At the r²SCAN+rVV10 level, AuBi2Sm (P4/nmm) shows an E_f of -0.64 eV/atom. According to r²SCAN+rVV10, B2IrPrRh2 (P6_222) has a largest principal value of ωp of 7.07 eV and a plasma frequency ratio (largest/intermediate) of 2.4. At the HSE06+D3 level, BiClO4Pb2 (P4mm) shows a total magnetic moment per atom of 0.00 μB per atom. When VPt3 (I4/mmm) is measured, the volume is 14.36 Å³/atom (diffraction). According to PET-OMat-S (machine-learned potential), D022 VPt3 (I4/mmm) has a volume per atom of 14.9 Å³ per atom. According to PBE, FeO4Rb3 (P-42c) has a maximum on-site magnetic moment of 1.94 Bohr magnetons, a volume magnetization μ0M of 0.00 T and a ferromagnetic stabilization energy relative to the lowest competing magnetic order of -4 meV per magnetic atom. At the HSE06 with spin-orbit coupling level, BiK2ScTe4 (P2/m) shows an Eg,dir − Eg (HSE06+SOC) of 0.00 eV and a decrease in the HSE06 bandgap on including SOC of 0.75 eV. At the r²SCAN level, GdYFe4 (R-3m) shows a volume per atom of 16.7 Å³ per atom. According to MACE-MPA-0 (machine-learned potential), Cl2Ti (Fm-3m) has a lowest zone-center optical phonon frequency (negative if imaginary) of 82.28 cm^-1. According to HSE06@PBE, Mg2Sb2Sr (P-3m1) has a calculated lowest direct band-gap energy E_dir of 2.146 eV. At the PBEsol level, BeS2Zn (R3m) shows a lattice parameter a of 3.608 Å, a cell length c of 17.76 Å, a theoretical density of 3.446 g/cc, a mean nearest-neighbour distance of 2.152 Å, a d_min(Be–first shell) of 2.080 Å and a longest Be–neighbour distance in the first coordination sphere of 2.177 Å. At the r²SCAN level, As2Ba2Cd (Cmc2_1) shows a theoretical density of 5.42 g/cc, a formation energy with respect to competing phases of -70 meV atom⁻¹ and an atomisation energy per atom of 3.34 eV/atom. According to r²SCAN+rVV10, from the optical spectrum, RbSb2Sn2 (R-3m) has a Drude plasma frequency of 2.26 eV. At the r²SCAN+rVV10 level, STe3W2 (P1) (no spin) shows a theoretical density of 8.92 g/cc and an atomisation energy per atom of 4.83 eV/atom. According to LDA, NaCl-type AsSn (+1% uniaxial strain along [001]) has an electronic DOS in a window of about ±0.2 eV centered on the Fermi energy of 0.311 states/eV per atom and an average Fermi velocity of 15.08 10⁵ m/s. At the VASP (PBE+U) level, Ca in 700 nm of Ga21In15N36, doped to 1e17 cm⁻³ shows a level position in the gap, Et − E_VBM of 0.4558 eV and an OCV of 1.49 V. At the r²SCAN level, BBeCa (P6_3/mmc) shows an elastic shear modulus of 31 GPa and a modulus of elasticity of 82 GPa.